First-principles data

compound & symmetry & system & method & remark & result & expt. \\
\hline
TiTa₄N₅ & R3̄m, rhombohedral & (101̄4) surface & DFT (r2SCAN) & - & γ_surf 2.62 J/m2 & - \\
cubic rubidium hexaiodotellurate & - & - & B3LYP & - & calculated band gap 2.48 eV & Rb2TeI6 (P4/mnc): optical gap = 1.46 eV (300 K, diffuse reflectance) \\
Zn₃Al₂SeS₅ & R3, rhombohedral & - & DFT (r2SCAN) & - & average frequency weighted by the Zn partial VDOS 148 cm-1; average frequency weighted by the Al partial VDOS 326 cm-1; average frequency weighted by the Se partial VDOS 160 cm-1; average frequency weighted by the S partial VDOS 264 cm-1 & - \\
K₂Mn(SO₄)₂·2H₂O & P1̄, triclinic & - & PBE0 & - & calculated E_g^dir 6.80 eV & - \\
I4/mmm In (110) grown on P6₃/mmc Zn (0001) & - & - & r2SCAN+rVV10 & - & ideal work of separation (W_sep) 0.920 J/m2; shortest interfacial contact distance 2.94 Å; interfacial contact potential -0.134 eV & - \\
Ta₅V₅Ge₆ & Amm2, orthorhombic & - & DFT (r2SCAN) & - & N(E_F) 0.49 per eV per atom & - \\
MnNp2Cl8 & C2/m & - & r2SCAN+U+rVV10 & - & V/N 25.6 Å3/atom & - \\
monoclinic ZrO2 & P21/c & Ti on Zr's site next to interstitial O & hybrid DFT (HSE06) & - & pair binding energy (positive means attraction) for (Ti_Zr–Oᵢ)⁺² from Ti_Zr⁰ + Oᵢ⁺² 0.40 eV; pair binding energy (positive means attraction) for (Ti_Zr–Oᵢ)⁺¹ from Ti_Zr⁰ + Oᵢ⁺¹ 0.37 eV; pair binding energy (positive means attraction) for (Ti_Zr–Oᵢ)⁰ from Ti_Zr⁰ + Oᵢ⁰ 0.04 eV; pair binding energy (positive means attraction) for (Ti_Zr–Oᵢ)⁻² from Ti_Zr⁰ + Oᵢ⁻² 0.28 eV & - \\
MgBe₂S₃ & Cc, monoclinic & Ni_Mg, in the growth that favours it most & r2SCAN with HSE06 band edges & - & defect formation energy at mid-gap 0.18 eV & - \\
Gd₃CuSiS₇ & P6₃, hexagonal & - & DFT (r2SCAN) & - & elastic stiffness constant C11 131 GPa; elastic stiffness constant C12 41.9 GPa; elastic stiffness constant C13 52.6 GPa; elastic stiffness constant C33 101 GPa; elastic stiffness constant C44 39.7 GPa & - \\
Fm3̄m ScSe (100) grown on I4/mmm Sr₂TiO₄ (001), fit 2 & - & - & r2SCAN+rVV10 & this method failed a lab check: work of separation & ideal work of separation (W_sep) 0.851 J/m2 & - \\
Ta₅W₄B₂ & Cmmm, orthorhombic & (151) surface & DFT (r2SCAN) & - & γ_surf 3.51 J/m2 & - \\
La3BiSe2 & P-3m1 & - & r2SCAN+rVV10 & - & DOS(E_F) (with SOC) 0.46 per eV per atom & - \\
V4CN & C2/m & - & DFT (r2SCAN) & - & compression modulus 246 GPa & - \\
Y₅MgTe₄ & I4/m, tetragonal & (110) surface & r2SCAN+rVV10 & - & work function Φ 3.23 eV & - \\
Sr₄SbP₂ & I4̄2d, tetragonal & - & r2SCAN+rVV10 & - & ε_1 at 633 nm 5.8; imaginary part of the dielectric function at 633 nm 0.23 & - \\